DFT results

HSE06@PBE predicts that zinc-blende AlP has a calculated smallest direct gap of 4.145 eV. When it is measured, the smallest direct gap is 3.62 eV (zincblende, 298 K). r²SCAN, from the optical spectrum gives SrIrB (P-6m2, #187) a plasma energy of the free electrons of 3.32 eV. optB86b-vdW gives Na2AgBr3 (P4/nmm, #129) a density of 4.31 g/cm³ and an energy above competing phases of 6 meV/atom. DFT (r2SCAN) predicts that Ba2GaTaO6 (R-3m, #166) has a density of 7.43 g/cm³ and a cohesive energy of 6.16 eV/atom. r²SCAN+U gives BaMnO2 (I-42d) a density of 5.54 g/cm³. PET-OMat-S (machine-learned potential) predicts that BiSbTe3 (Cm, #8) (remark: doubtful: it includes the strain energy of another functional's geometry) has a formation energy of -0.09 eV per atom. r²SCAN+rVV10 gives ThSiO4 (I41/amd) a volume of 13.4 Å³ per atom. In the lab, ThSiO4 (I41/amd) shows a volume of 13.45 Å³/atom (diffraction). DFT (r2SCAN) gives IrSi3 (P6_3/mmc, #194) a formation energy of 0.21 eV per atom. MACE-MPA-0+D3(BJ) (machine-learned potential) gives B3N2P (I-4m2, #119) (remark: doubtful: it relaxed to a cell whose proportions differ from the given one's by over 8%) a lowest optical phonon at the zone centre (negative if imaginary) of 247.2 cm⁻¹. derived from harmonic phonons (r²SCAN+U, with PBEsol+U's Born charges) gives ScWO4 (Cmmm, #65) a harmonic heat capacity per volume at 298 K by r2SCAN+U of 2.65 MJ/(m³·K). hybrid DFT (HSE06) gives CsPF6 (R-3, #148) a calculated least direct gap of 10.01 eV. DFT (r2SCAN) gives CaMgAl4 (F-43m, #216) a formation energy of -0.16 eV per atom. DFT (r2SCAN) gives double perovskite Sr2CuWO6 a calculated least direct gap of 1.23 eV. PET-OMAD-S (machine-learned potential) gives CsCl-type NiGa (remark: without LO-TO splitting) a highest zone-center phonon frequency of 209 cm⁻¹. hybrid DFT (HSE06) gives SrCa2F6 (Immm, #71) a calculated band gap of 9.32 eV. DFT (PBEsol) predicts that Pt (Fm-3m, #225) (uniaxially strained by -0.8% along [110]) has a density of 21.58 g/cm³, a mean distance to the nearest neighbour of 2.748 Å, a shortest distance from Pt to its first shell of neighbours of 2.748 Å, a longest distance from Pt to its first shell of neighbours of 2.777 Å and a mean transverse strain of 0.313 %. Experiment gives unstrained Pt (cubic, Fm-3m) a density of 21.5 g/cm³ (298 K). DFT (PBE) gives OsS2 (Pnnm, #58) a formation energy of -0.35 eV per atom. As measured, OsS2 (cubic, Pa-3) has a formation enthalpy of -146.9 kJ/mol (298 K). PW91 predicts that LiBO2 (I-42d) (-0.75% biaxial strain in the (001) plane) has a volume of 7.3 Å³ per atom. When unstrained LiBO2 (P21/c) is measured, the volume is 9.26 Å³/atom (diffraction). r²SCAN+D3(BJ) gives the (110) SrZn2N2 surface (P2/m, #10) (slab thickness = 10.2 Å) a surface electron affinity of 3.21 eV. DFT (r2SCAN) gives Cu2Fe5S8 (P-4m2) a volume of 20.4 Å³ per atom. DFT (PBEsol) predicts that GaCrP (P-62m, #189) (+1.6% strain along the [1-100] axis, no transverse cell relaxation) has a density of states within about 0.2 eV of the Fermi level of 0.788 states/eV per atom, a spin polarisation near the Fermi level of -2.94 %, a largest spin moment on one atom of 0.758 μB, an energy relative to the unstrained cell of 1.847 meV/atom and a uniaxial stress, positive in tension of 2.827 GPa. DD-r²SCANH with spin-orbit coupling predicts that CaAl2Te4 (I422) has an excess of the least direct gap over the band gap by DD-r2SCANH of 0.29 eV. r²SCAN+rVV10 predicts that LaCuMgSe3 (Cmcm, #63) has a volume of 21.6 Å³ per atom. WC gives RuWMo2 (Fm-3m, #225) (cell parameters taken from NbWMo2) a density of states within about 0.2 eV of the Fermi level of 1.327 states/eV per atom and a mean Fermi velocity of 3.477 10⁵ m/s.